Simulation summary

monoclinic KBeCrO₃ (P2₁/m) was studied in r2SCAN+U shifted to the HSE06 gap, where its n∞ equals 1.78, its high-frequency dielectric constant equals 3.18, its real refractive index (589 nm) equals 1.81, its optical birefringence (λ → ∞) equals 0.124, its optical birefringence at 589 nm equals 0.136 and its V-number equals 40. Within r2SCAN shifted to the HSE06 gap, rosiaite (lead metaantimonate) is found to have a n∞ of 1.99, a high-frequency dielectric constant of 3.95, a real refractive index (589 nm) of 2.04, an optical birefringence (λ → ∞) of 0.005, an optical birefringence at 589 nm of 0.003 and a V-number of 26. As measured, it has a refractive index of 2.092 (at 589 nm, in the basal plane, immersion in Cargille liquids). Within r2SCAN+rVV10 shifted to the HSE06 gap, trigonal TlLaBr (P3̄m1) is found to have a n∞ of 3.52, a high-frequency dielectric constant of 12.4, a real refractive index (589 nm) of 3.97, an optical birefringence (λ → ∞) of 0.361, an optical birefringence at 589 nm of 0.532 and a threshold energy for direct absorption of 1 per micrometer of 1.37 eV. monoclinic LaTcO₄Cl (C2/m) was studied in r2SCAN shifted to the HSE06 gap, where its n∞ equals 1.96, its high-frequency dielectric constant equals 3.83, its real refractive index (589 nm) equals 1.99, its optical birefringence (λ → ∞) equals 0.160, its optical birefringence at 589 nm equals 0.193 and its threshold energy for direct absorption of 1 per micrometer equals 1.96 eV. Within r2SCAN+rVV10 shifted to the HSE06 gap, Cs2Be2S3 (C2/c) is found to have a n∞ of 1.87, a high-frequency dielectric constant of 3.51, a real refractive index (589 nm) of 1.92, an optical birefringence (λ → ∞) of 0.086, an optical birefringence at 589 nm of 0.098 and a V-number of 25. Within r2SCAN shifted to the HSE06 gap, triclinic Lu₃CuO₆ (P1̄) is found to have a n∞ of 2.28, a high-frequency dielectric constant of 5.20, a real refractive index (589 nm) of 2.54, an optical birefringence (λ → ∞) of 0.456, an optical birefringence at 589 nm of 0.694 and a threshold energy for direct absorption of 1 per micrometer of 2.36 eV. monoclinic PbMnInBr₅ (C2/c) was studied in r2SCAN+U+rVV10 shifted to the HSE06 gap, where its n∞ equals 2.04, its high-frequency dielectric constant equals 4.18, its real refractive index (589 nm) equals 2.14, its optical birefringence (λ → ∞) equals 0.067, its optical birefringence at 589 nm equals 0.080 and its V-number equals 15. monoclinic Cs₃ScPu₂Te₆ (C2/m) was studied in r2SCAN+rVV10 shifted to the HSE06 gap, where its n∞ equals 2.44, its high-frequency dielectric constant equals 5.93, its real refractive index (589 nm) equals 2.73, its optical birefringence (λ → ∞) equals 0.192, its optical birefringence at 589 nm equals 0.410 and its threshold energy for direct absorption of 1 per micrometer equals 2.07 eV. Within r2SCAN+rVV10 shifted to the HSE06 gap, CsTl2TmCl6 (R3) is found to have a n∞ of 1.80, a high-frequency dielectric constant of 3.23, a real refractive index (589 nm) of 1.84, an optical birefringence (λ → ∞) of 0.026, an optical birefringence at 589 nm of 0.029 and a V-number of 29. trigonal RbCaScCl₆ (P3̄1c) was studied in r2SCAN+rVV10 shifted to the HSE06 gap, where its n∞ equals 1.64, its high-frequency dielectric constant equals 2.68, its real refractive index (589 nm) equals 1.66, its optical birefringence (λ → ∞) equals 0.011, its optical birefringence at 589 nm equals 0.012 and its V-number equals 38. Be2(BO3)I (R-3c) was studied in r2SCAN shifted to the HSE06 gap, where its n∞ equals 1.78, its high-frequency dielectric constant equals 3.15, its real refractive index (589 nm) equals 1.81, its optical birefringence (λ → ∞) equals 0.140, its optical birefringence at 589 nm equals 0.154 and its V-number equals 36. orthorhombic AgAsS₃ (Pnma) was studied in r2SCAN+rVV10 shifted to the HSE06 gap, where its n∞ equals 2.56, its high-frequency dielectric constant equals 6.55, its real refractive index (589 nm) equals 2.93, its optical birefringence (λ → ∞) equals 0.097, its optical birefringence at 589 nm equals 0.314 and its threshold energy for direct absorption of 1 per micrometer equals 2.13 eV. Within r2SCAN+U shifted to the HSE06 gap, monoclinic Sr₂NiRhO₅ (Cc) is found to have a n∞ of 2.98, a high-frequency dielectric constant of 8.89, a real refractive index (589 nm) of 1.65, an optical birefringence (λ → ∞) of 1.254, an optical birefringence at 589 nm of 0.697 and a threshold energy for direct absorption of 1 per micrometer of 1.09 eV. triclinic In₂CrCl₂F₂ (P1̄) was studied in r2SCAN+U+rVV10 shifted to the HSE06 gap, where its n∞ equals 2.10, its high-frequency dielectric constant equals 4.41, its real refractive index (589 nm) equals 2.22, its optical birefringence (λ → ∞) equals 0.104, its optical birefringence at 589 nm equals 0.138 and its threshold energy for direct absorption of 1 per micrometer equals 2.67 eV. tetragonal SrMgBiH (P4/nmm) was studied in r2SCAN shifted to the HSE06 gap, where its n∞ equals 3.05, its high-frequency dielectric constant equals 9.30, its real refractive index (589 nm) equals 3.72, its optical birefringence (λ → ∞) equals 0.099, its optical birefringence at 589 nm equals 0.170 and its threshold energy for direct absorption of 1 per micrometer equals 1.93 eV. Within r2SCAN shifted to the HSE06 gap + SOC, monoclinic InTeI (P2₁/c) is found to have a n∞ of 2.53, a high-frequency dielectric constant of 6.40, a real refractive index (589 nm) of 2.90, an optical birefringence (λ → ∞) of 0.183, an optical birefringence at 589 nm of 0.310 and a threshold energy for direct absorption of 1 per micrometer of 2.27 eV. BeGeAs2 (I-42d) was studied in r2SCAN shifted to the HSE06 gap, where its n∞ equals 3.26, its high-frequency dielectric constant equals 10.6, its real refractive index (589 nm) equals 3.82, its optical birefringence (λ → ∞) equals 0.049, its optical birefringence at 589 nm equals 0.079 and its threshold energy for direct absorption of 1 per micrometer equals 2.26 eV. rhombohedral Cs₆SrCl₈ (R3̄) was studied in r2SCAN+rVV10 shifted to the HSE06 gap, where its n∞ equals 1.61, its high-frequency dielectric constant equals 2.59, its real refractive index (589 nm) equals 1.63, its optical birefringence (λ → ∞) equals 0.002, its optical birefringence at 589 nm equals 0.003 and its V-number equals 48. Na2NpCl5 (Cmcm) was studied in r2SCAN+rVV10 shifted to the HSE06 gap, where its n∞ equals 1.60, its high-frequency dielectric constant equals 2.56, its real refractive index (589 nm) equals 1.62, its optical birefringence (λ → ∞) equals 0.038, its optical birefringence at 589 nm equals 0.040 and its V-number equals 39. Within r2SCAN shifted to the HSE06 gap, EuGaTeO6 (P312) is found to have a n∞ of 1.88, a high-frequency dielectric constant of 3.54, a real refractive index (589 nm) of 1.93, an optical birefringence (λ → ∞) of 0.026, an optical birefringence at 589 nm of 0.041 and a V-number of 18. trigonal CsTl₂Bi₂Cl₉ (P3̄m1) was studied in r2SCAN+rVV10 shifted to the HSE06 gap, where its n∞ equals 2.03, its high-frequency dielectric constant equals 4.11, its real refractive index (589 nm) equals 2.11, its optical birefringence (λ → ∞) equals 0.035, its optical birefringence at 589 nm equals 0.038 and its V-number equals 16. Ho3ONSe2 (C2/m) was studied in r2SCAN shifted to the HSE06 gap, where its n∞ equals 2.43, its high-frequency dielectric constant equals 5.89, its real refractive index (589 nm) equals 2.56, its optical birefringence (λ → ∞) equals 0.066, its optical birefringence at 589 nm equals 0.092 and its V-number equals 14. rhombohedral yttrium oxybromide (YOBr) (R3̄m) was studied in r2SCAN+rVV10 shifted to the HSE06 gap, where its n∞ equals 1.94, its high-frequency dielectric constant equals 3.76, its real refractive index (589 nm) equals 1.98, its optical birefringence (λ → ∞) equals 0.004, its optical birefringence at 589 nm equals 0.004 and its V-number equals 38. Within r2SCAN shifted to the HSE06 gap, monoclinic yttrium disulfide (YS₂) (C2/m) is found to have a n∞ of 2.44, a high-frequency dielectric constant of 5.96, a real refractive index (589 nm) of 2.58, an optical birefringence (λ → ∞) of 0.342, an optical birefringence at 589 nm of 0.416 and a V-number of 14. Within r2SCAN shifted to the HSE06 gap, orthorhombic SrCeAg₂F₈ (Pmmm) is found to have a n∞ of 1.82, a high-frequency dielectric constant of 3.31, a real refractive index (589 nm) of 1.95, an optical birefringence (λ → ∞) of 0.132, an optical birefringence at 589 nm of 0.628 and a threshold energy for direct absorption of 1 per micrometer of 1.83 eV. Within r2SCAN shifted to the HSE06 gap + SOC, tetragonal Cs₃Pb₂I₂Br₅ (I4/mmm) is found to have a n∞ of 2.09, a high-frequency dielectric constant of 4.38, a real refractive index (589 nm) of 2.26, an optical birefringence (λ → ∞) of 0.017, an optical birefringence at 589 nm of 0.058 and a threshold energy for direct absorption of 1 per micrometer of 1.56 eV. Within r2SCAN+rVV10 shifted to the HSE06 gap, orthorhombic K₂LiCdBr₅ (Cmc2₁) is found to have a n∞ of 1.78, a high-frequency dielectric constant of 3.17, a real refractive index (589 nm) of 1.82, an optical birefringence (λ → ∞) of 0.027, an optical birefringence at 589 nm of 0.030 and a V-number of 30. Within r2SCAN+rVV10 shifted to the HSE06 gap, trigonal RbInPaCl₆ (P3̄1c) is found to have a n∞ of 1.71, a high-frequency dielectric constant of 2.93, a real refractive index (589 nm) of 1.74, an optical birefringence (λ → ∞) of 0.036, an optical birefringence at 589 nm of 0.038 and a V-number of 33. Within r2SCAN shifted to the HSE06 gap + SOC, Na3Th2NpN6 (C2/m) is found to have a n∞ of 2.51, a high-frequency dielectric constant of 6.29, a real refractive index (589 nm) of 2.88, an optical birefringence (λ → ∞) of 0.467, an optical birefringence at 589 nm of 0.654 and a threshold energy for direct absorption of 1 per micrometer of 2.07 eV. orthorhombic Ag₂TeSe₂S (Cmc2₁) was studied in r2SCAN+rVV10 shifted to the HSE06 gap, where its n∞ equals 2.78, its high-frequency dielectric constant equals 7.73, its real refractive index (589 nm) equals 3.35, its optical birefringence (λ → ∞) equals 0.323, its optical birefringence at 589 nm equals 0.660 and its threshold energy for direct absorption of 1 per micrometer equals 2.19 eV. Within r2SCAN shifted to the HSE06 gap, rhombohedral Na₆Ca₃P₄S₁₆ (R3m) is found to have a n∞ of 2.13, a high-frequency dielectric constant of 4.52, a real refractive index (589 nm) of 2.20, an optical birefringence (λ → ∞) of 0.009, an optical birefringence at 589 nm of 0.010 and a V-number of 21. Within r2SCAN+rVV10 shifted to the HSE06 gap, rhombohedral RbSmS₂ (R3̄m) is found to have a n∞ of 2.15, a high-frequency dielectric constant of 4.64, a real refractive index (589 nm) of 2.26, an optical birefringence (λ → ∞) of 0.098, an optical birefringence at 589 nm of 0.123 and a V-number of 15.